Computed values

Calculations on VS2H [R3m] (on the lattice of NbS2H) with HSE06+D3(BJ) yield a second-order elastic constant C33 of 28.96 GPa and a VRH Poisson's ratio of 0.165.
Calculations on Y2Pb [P4/nmm, #129] (at the lattice parameters of Y2Sb) with HSE06 yield a second-order elastic constant C33 of 163.7 GPa, a second-order elastic constant C44 of 39.52 GPa, a VRH Poisson's ratio of 0.254, a polycrystalline longitudinal sound velocity of 4.104 km s⁻¹, an isotropic aggregate V_S of 2.356 km s⁻¹ and a Debye temperature derived from elastic moduli of 256.1 K.
Calculations on Ca3Ni7Ge2 [R-3m, #166] with PBEsol yield a second-order elastic constant C33 of 214.8 GPa, a second-order elastic constant C44 of 54.49 GPa, an ω_max(Γ) of the simulation cell of 307.9 cm-1, a VRH Poisson's ratio of 0.284, a polycrystalline longitudinal sound velocity of 5.360 km s⁻¹ and an isotropic aggregate V_S of 2.945 km s⁻¹.
Calculations on NaSrCaInBr6 [R3, #146] with HSE03+SOC yield a second-order elastic constant C33 of 25.15 GPa, a second-order elastic constant C44 of 8.76 GPa, a VRH Poisson's ratio of 0.346, a polycrystalline longitudinal sound velocity of 2.860 km s⁻¹, an isotropic aggregate V_S of 1.387 km s⁻¹ and a Debye temperature derived from elastic moduli of 140.9 K.
Calculations on V2CSn MAX phase with PBEsol yield a second-order elastic constant C33 of 275.7 GPa, a second-order elastic constant C44 of 99.82 GPa, a VRH Poisson's ratio of 0.268, a polycrystalline longitudinal sound velocity of 5.982 km s⁻¹, an isotropic aggregate V_S of 3.369 km s⁻¹ and a Debye temperature derived from elastic moduli of 473.1 K.
Calculations on Bi2Ge3O9 [P6_3/m, #176] with rVV10 yield a second-order elastic constant C33 of 79.2 GPa, a second-order elastic constant C44 of 25.6 GPa and a second-order elastic constant C66 of 39.7 GPa.
Calculations on common salt with r²SCAN+rVV10 yield a second-order elastic constant C33 of 65.6 GPa, a second-order elastic constant C44 of 13.8 GPa and a second-order elastic constant C66 of 13.8 GPa. Measurements on it find a C44 of 12.65 GPa (NaCl structure, single crystal, 298 K, adiabatic, ultrasonic) and a C66 of 12.8 GPa (single crystal).
Calculations on titanium dodecaberyllide [I4/mmm, #139] with PBE0 yield a second-order elastic constant C33 of 346 GPa, a second-order elastic constant C44 of 143 GPa and a second-order elastic constant C66 of 125 GPa.
Calculations on Cu8Ru [I4/mmm, #139] with HSE06 yield a second-order elastic constant C33 of 176.6 GPa, a second-order elastic constant C44 of 70.73 GPa, a VRH Poisson's ratio of 0.359, a polycrystalline longitudinal sound velocity of 4.692 km s⁻¹, an isotropic aggregate V_S of 2.201 km s⁻¹ and a Debye temperature derived from elastic moduli of 320.7 K.
With r²SCAN, we obtain for V2NbCu3 [P4/mmm] (on the lattice of V2NbIr3) a second-order elastic constant C33 of 170.8 GPa, a second-order elastic constant C44 of 85.75 GPa, a VRH Poisson's ratio of 0.335, a polycrystalline longitudinal sound velocity of 4.967 km s⁻¹, an isotropic aggregate V_S of 2.472 km s⁻¹ and a Debye temperature derived from elastic moduli of 339.8 K.
Calculations on AgPtAu6 [I4/mmm, #139] (at the lattice parameters of MgPtAu6) with PBEsol yield a second-order elastic constant C33 of 200.8 GPa, a second-order elastic constant C44 of 36.17 GPa, a VRH Poisson's ratio of 0.426, a polycrystalline longitudinal sound velocity of 3.433 km s⁻¹, an isotropic aggregate V_S of 1.233 km s⁻¹ and a Debye temperature derived from elastic moduli of 163.5 K.
With HSE06+D3, we obtain for NaCl-type hafnium(IV) carbide a second-order elastic constant C33 of 581 GPa, a second-order elastic constant C44 of 200 GPa and a second-order elastic constant C66 of 200 GPa. Measurements on HfC (Fm-3m) find a C44 of 180 GPa (B1 NaCl, 298 K).
Calculations on SrAg2SeTe [P3m1, #156] with rev-vdW-DF2 yield a second-order elastic constant C33 of 69.26 GPa, a second-order elastic constant C44 of 4.10 GPa, a VRH Poisson's ratio of 0.399, a polycrystalline longitudinal sound velocity of 3.095 km s⁻¹, an isotropic aggregate V_S of 1.267 km s⁻¹ and a Debye temperature derived from elastic moduli of 141.6 K.
Calculations on pyrite-type platinum diarsenide with optB86b-vdW yield a second-order elastic constant C33 of 305 GPa, a second-order elastic constant C44 of 70.1 GPa and a second-order elastic constant C66 of 70.1 GPa.
With r²SCAN, we obtain for caesium silver bismuth bromide [Fm-3m, #225] a second-order elastic constant C33 of 41.4 GPa, a second-order elastic constant C44 of 8.0 GPa and a second-order elastic constant C66 of 8.0 GPa. Experimentally, it has a C44 of 10.1 GPa (single crystal, 293 K, Brillouin light scattering).
Calculations on YNiPb [P6_3/mmc, #194] with PBEsol yield a second-order elastic constant C33 of 101.8 GPa, a second-order elastic constant C44 of 54.60 GPa, a VRH Poisson's ratio of 0.314, a polycrystalline longitudinal sound velocity of 3.847 km s⁻¹, an isotropic aggregate V_S of 2.003 km s⁻¹ and a Debye temperature derived from elastic moduli of 243.2 K.
With BLYP, we obtain for CsLiOsO4 [I-4] a second-order elastic constant C33 of 30.20 GPa, a second-order elastic constant C44 of 4.77 GPa, a VRH Poisson's ratio of 0.299, a polycrystalline longitudinal sound velocity of 2.450 km s⁻¹, an isotropic aggregate V_S of 1.311 km s⁻¹ and a Debye temperature derived from elastic moduli of 152.6 K.
Calculations on Zr2InC MAX phase with MS2 yield a second-order elastic constant C33 of 234 GPa, a second-order elastic constant C44 of 79.9 GPa and a second-order elastic constant C66 of 100 GPa.
With PBEsol, we obtain for Sc2InTe [P6_3/mmc, #194] (at the lattice parameters of Sc2InSe) a second-order elastic constant C33 of 153.3 GPa, a second-order elastic constant C44 of 77.91 GPa, a VRH Poisson's ratio of 0.328, a polycrystalline longitudinal sound velocity of 4.999 km s⁻¹, an isotropic aggregate V_S of 2.528 km s⁻¹ and a Debye temperature derived from elastic moduli of 301.9 K.
Calculations on α-silver gallate [R-3m, #166] with PBEsol yield a second-order elastic constant C33 of 438 GPa, a second-order elastic constant C44 of 16.2 GPa and a second-order elastic constant C66 of 77.7 GPa.
With SCAN, we obtain for hP12-WB2 [P63/mmc] a second-order elastic constant C33 of 692 GPa, a second-order elastic constant C44 of 229 GPa and a second-order elastic constant C66 of 234 GPa.
Calculations on potassium fluoride [Fm-3m, #225] with revPBE+D3 yield a second-order elastic constant C33 of 62.3 GPa, a second-order elastic constant C44 of 12.1 GPa and a second-order elastic constant C66 of 12.1 GPa. In the lab, KF (Fm-3m) shows a C44 of 12.32 GPa (cubic, single crystal, 295 K).
Calculations on Ca2ZrO2Se2 [I4/mmm, #139] with HSE06 yield a second-order elastic constant C33 of 91.66 GPa, a second-order elastic constant C44 of 38.62 GPa, a VRH Poisson's ratio of 0.223, a polycrystalline longitudinal sound velocity of 5.864 km s⁻¹, an isotropic aggregate V_S of 3.502 km s⁻¹ and a Debye temperature derived from elastic moduli of 431.4 K.
Calculations on Be4Si2O7(OH)2 [Cmc21] with BEEF-vdW yield a second-order elastic constant C33 of 230 GPa, a second-order elastic constant C44 of 90.4 GPa and a second-order elastic constant C66 of 61.1 GPa.